At the PET-OMat-S+D3(BJ) (machine-learned potential) level, a 2D sheet of Mo1 S1 Se1 (space group Cm) (4 layers) shows a cleavage energy of 0.6 J/m².

According to r2SCAN, of the electrons alone, at long wavelengths, RbOsReO8 (space group I-4) has a refractive index of 1.533 and a birefringence of 0.052.

According to DFT-r2SCAN, Li2NiSn2 (space group I41/amd) has a density of 5.73 g/cm³, an energy above competing phases of -3 meV/atom, a cohesive energy of 3.20 eV/atom and a states at Fermi level of 0.38 per eV per atom.

According to PBEsol+D3(BJ), O2 Pb1 Sn1 (space group P4mm) has a lowest optical phonon at the zone centre (negative if imaginary) of 104.5 cm⁻¹.

At the r2SCAN+rVV10 level, rhombohedral bismuth(III) telluride (remark: without LO-TO splitting) shows a highest zone-center phonon of 146 cm⁻¹. As measured, Bi2Te3 (R-3m) has a highest zone-centre phonon of 137.6 cm⁻¹ (4 K, Raman scattering).

According to DFT-PBEsol, Cd1 Mg1 S2 (space group R3m) (remark: without LO-TO splitting) has a highest zone-center phonon of 334 cm⁻¹.

At the r2SCAN+U level, Fe4 Li3 Mn1 O8 (space group P1) shows a density of 3.84 g/cm³ and an energy above competing phases of 43 meV/atom.

According to DFT-PBEsol, Au1 Cd1 Sb1 (space group F-43m) has a density of 10.18 g/cm³ and a states at Fermi level of 0.28 per eV per atom.

According to r2SCAN+rVV10, nickel(II) oxide (space group Fm-3m) has a largest atomic moment of 1.57 μB, a magnetisation of 0.00 T and a lead of parallel spins over the best other order of -173 meV per magnetic atom. As measured, it has an ordered moment of 1.8 μB (for Ni, antiferromagnetic).

At the DFT-r2SCAN level, Si3H3OBr7·H2O (space group P1) shows an electronic permittivity of 2.54.

At the DFT-r2SCAN level, lithium beryllium silicate (space group I-4) shows a shear modulus of 75.9 GPa and a Young's modulus of 188 GPa.

At the DFT-PBEsol level, TaRuNiAl (space group P4mm) shows a lowest optical phonon at the zone centre (negative if imaginary) of 134.4 cm⁻¹.